| Crystal | Space group | Case | Method | Result | observed |
|---|---|---|---|---|---|
| Ag3Au | No. 62 | mercury-on-gold substitution, on 1 of 8 sublattice sites | HSE12 | density of states N(E) averaged over approximately E_F ± 0.4 eV 0.216 states/eV per atom | - |
| La2WO4(TeO3)2 | C2/c | - | r²SCAN | V/N 14.8 Å³ per atom | - |
| SnNbF6 | C2/m | - | r²SCAN | saturation magnetic polarisation J_s 0.077 T | - |
| ZrBa3F10 | No. 63 | - | r2SCAN shifted to the HSE06 gap | absorption threshold for vertical transitions at α = 1 μm⁻¹ 8.38 eV; calculated absorption onset relative to the band gap 0.10 eV; absorption threshold for vertical transitions at α = 10 μm⁻¹ 9.52 eV; direct absorption coefficient at 589 nm 0.00 per μm; theoretical maximum power conversion efficiency of a 0.5 μm thick solar cell from direct absorption 0.0 % | - |
| Ti2TeSe6 | No. 12 | - | HSE06 | calculated band gap 0.46 eV | - |
| AgCu5Sc6 | No. 65 | - | r²SCAN | DOS(E_F) 0.64 per eV per atom | - |
| α-moly disilicide | No. 139 | - | r²SCAN | elastic stiffness C11 420 GPa; elastic stiffness C12 115 GPa; elastic stiffness C13 93.6 GPa; elastic stiffness C33 541 GPa; elastic stiffness C44 213 GPa; elastic stiffness C66 204 GPa | C11 = 417 GPa, C12 = 104.2 GPa, C13 = 87.5 GPa (C11b, single crystal, 0 K values), C33 = 514 GPa (C11b, single crystal, 0 K values), C44 = 204.2 GPa, C66 = 200 GPa (C11b, single crystal, 0 K values) |
| YLaRb2Te4 | No. 10 | - | HSE06 | calculated band gap 2.08 eV | - |
| TaBi2CaO8 | No. 65 | - | r²SCAN | elastic stiffness C11 343 GPa; elastic stiffness C12 2.8 GPa; elastic stiffness C13 96.8 GPa; elastic stiffness C22 291 GPa; elastic stiffness C23 103 GPa; elastic stiffness C33 312 GPa | - |
| TiNi12Ga3 | P4/mmm | - | r²SCAN | N_3d(E_F) of Ti in states/(eV·Ti atom) 0.24; N_3d(E_F) of Ni in states/(eV·Ni atom) 0.68; N_4s(E_F) of Ga in states/(eV·Ga atom) 0.065; N_4p(E_F) of Ga in states/(eV·Ga atom) 0.12 | - |
| LiYSeS | R3m | - | r²SCAN | vib. free energy (50 K) 31 meV/atom; vib. free energy (100 K) 28 meV/atom; vib. free energy (200 K) 10 meV/atom; vib. free energy (298 K) -19 meV/atom; vib. free energy (600 K) -149 meV/atom; vib. free energy (1000 K) -383 meV/atom | - |
| LaFeC | Fmmm | - | r2SCAN+rVV10 | V/N 16.8 Å³ per atom | - |
| SbP4O12 | No. 4 | - | r²SCAN | energy above the convex hull 56 meV/atom; E_coh 4.98 eV/atom; density 3.26 g/cm³; formation energy E_f calculated with spin–orbit coupling (SOC) -2.022 eV/atom | - |
| Cs3PaPu2S6 | C2/m | - | r2SCAN+rVV10 | m(Pa) 1.00 Bohr magnetons; m(Pu) 4.98 Bohr magnetons | - |
| Mg2SnGeN4 | Pmn21 | electrons | HSE06 with spin–orbit coupling | Seebeck coefficient at room temperature and a carrier concentration of 1e+18 cm⁻³ -298 μV K⁻¹; Seebeck coefficient at room temperature and a carrier concentration of 1e+19 cm⁻³ -124 μV K⁻¹; Seebeck coefficient at room temperature and a carrier concentration of 1e+20 cm⁻³ -33 μV K⁻¹ | - |
| YbPrSe3 | No. 63 | absolute temperature 300 K | r2SCAN+rVV10 | median mean free path (MFP) of heat-conducting phonons 13 nm; median group velocity v_g of the heat carriers 1.6 km s⁻¹; median lifetime of heat-carrying phonons 8.3 ps | - |